Computed values

[HSE06 hybrid DFT] β-FeP₄, (131) slab, P termination above P and Fe, from the bulk band edges: surface electron affinity = 4.1 eV
[DFT (PBEsol)] SrS₂ (C2/c), (010) slab, thickness t = 11.2 Å: surface electron affinity = 3.1 eV
[r²SCAN+U] monoclinic La₂NiMnO₆, (111) slab, 2 O termination above 2 O and O, from the bulk band edges: surface electron affinity = 4.3 eV
[r²SCAN+U] Sr3Ti2VO9 (C2/m), (100) surface, ending in half a plane of O over SrTi, from the bulk band edges: surface electron affinity = 4.7 eV
[r2SCAN meta-GGA] Cs₃(B₁₂H₁₂)Cl (R3̄m), (112̄0) slab, half a plane of Cs termination above 2 H, from the bulk band edges: surface electron affinity = 0.0 eV
[HSE06 hybrid DFT] Ba₅Bi₂O₁₀ (Cc), (001) slab, half a plane of O termination above Ba and O, from the bulk band edges: surface electron affinity = 1.0 eV
[r2SCAN meta-GGA] GeSi7 (P-43m), (111) surface, ending in 4 Si over GeSi3, from the bulk band edges: surface electron affinity = 4.5 eV
[r2SCAN meta-GGA] LiReO₄ (P1̄), (010) slab, half a plane of O termination above LiO (out of Li₂ReO₂), Re, O and O, from the bulk band edges: surface electron affinity = 3.8 eV
[HSE06 hybrid DFT] Ba₆ZrO₈ (Fm3̄m), (100) slab, Ba₂ZrO₄ termination above O, from the bulk band edges: surface electron affinity = 0.6 eV
[r2SCAN meta-GGA] Sr₃CrTi₂O₉ (P3̄m1), (101̄0) slab, half a plane of O termination above SrTiO, from the bulk band edges: surface electron affinity = 5.6 eV
[HSE06 hybrid DFT] ordered CuGa₀.₅Al₀.₅Se₂ (I4̄), (110) slab, CuGaSe₂ termination above CuAlSe₂, from the bulk band edges: surface electron affinity = 4.0 eV
[HSE06 hybrid DFT] PbSe₃ (P2₁/m), (001) slab, Se termination above Pb, from the bulk band edges: surface electron affinity = 4.5 eV
[HSE06 hybrid DFT] GaNb₃O₉ (Pmc2₁), (210) slab, 2 O termination above O, from the bulk band edges: surface electron affinity = 4.7 eV
[r²SCAN+U] Ca₂FeO₃Cl (P4/nmm), (100) slab, Ca₂FeO₃Cl termination above Ca₂FeO₃Cl, from the bulk band edges: surface electron affinity = 2.2 eV
[HSE06 hybrid DFT] YZnAsO (R-3m), (11-20) surface, 5.9 Å film: surface electron affinity = 2.8 eV
[HSE06 hybrid DFT] Ba₂P₇Br (P2₁/m), (001) slab, P termination above P and Ba, from the bulk band edges: surface electron affinity = 2.7 eV
[HLE16] ordered GeS₀.₂₅Se₀.₇₅ (Cmc2₁), ultrathin sheet, 1L: surface electron affinity = 4.2 eV
[r2SCAN meta-GGA] Hg₃BeS₄ (I4̄2m), (001) slab, half a plane of Hg termination above 2 S, from the bulk band edges: surface electron affinity = 4.8 eV
[HSE06 hybrid DFT] CaAgPO₄ (Cmcm), (112) slab, O termination above O, from the bulk band edges: surface electron affinity = 2.8 eV
[HSE06 hybrid DFT] ScRhTe (F-43m), (111) surface, ending in half a plane of Te over Sc, from the bulk band edges: surface electron affinity = 3.5 eV
[r²SCAN+rVV10] Ba₂CaSnS₄ (P2/m), (111) slab, Ba₂CaSnS₄ termination above Ba₂CaSnS₄, from the bulk band edges: surface electron affinity = 2.1 eV
[r²SCAN+D3(BJ)] ordered MoS₀.₅SeTe₀.₅ (Cm), ultrathin sheet, 2 layers thick (remark: doubtful): surface electron affinity = 4.3 eV
[DFT-LDA] stannite Cu2CdSiTe4 (I-42m), (100) surface, 12.2 Å film: surface electron affinity = 4.8 eV
[r²SCAN+rVV10] ordered In₀.₇₅Al₀.₂₅Sb (I4̄2m), (110) slab, Sb termination above 2 In, from the bulk band edges: surface electron affinity = 4.2 eV
[HSE06 hybrid DFT] ordered Cd₀.₅Zn₀.₅Te (P4̄m2), (001) slab, half a plane of Cd termination above Te, from the bulk band edges: surface electron affinity = 3.5 eV
[r²SCAN+rVV10] InSe (Pnnm), (010) slab, Se termination above In, from the bulk band edges: surface electron affinity = 5.3 eV [measured: InSe (layered, R3m): surface electron affinity 4.45 eV (few layers)]
[HSE06 hybrid DFT] SrGe₂B₂O₈ (Pnma), (100) slab, O (out of 3 O) termination above 2 B, 2 O (out of 3 O) and 2 O, from the bulk band edges: surface electron affinity = 2.1 eV
[HSE06 hybrid DFT] ordered CuIn₀.₅Al₀.₅S₂ (I4̄2m), (102) slab, S termination above Cu₂InAlS₂, from the bulk band edges: surface electron affinity = 4.3 eV
[HSE06 hybrid DFT] ordered LiTa₀.₁₂₅Nb₀.₈₇₅O₃ (R3), (101̄0) slab, 4 O termination above Li₄TaNb₃O₄, from the bulk band edges: surface electron affinity = 4.0 eV
[DFT (PBEsol)] KInS (Cmcm), (001) slab, thickness t = 6.0 Å: surface electron affinity = 2.4 eV
[HSE06 hybrid DFT] γ-Mg₂SiO₄, (110) slab, half a plane of MgO₂ termination above MgSiO₂, from the bulk band edges: surface electron affinity = 0.1 eV
[HSE06 hybrid DFT] In6IrO12 (R-3), (21-34) surface, ending in O over In6IrO10, from the bulk band edges: surface electron affinity = 5.3 eV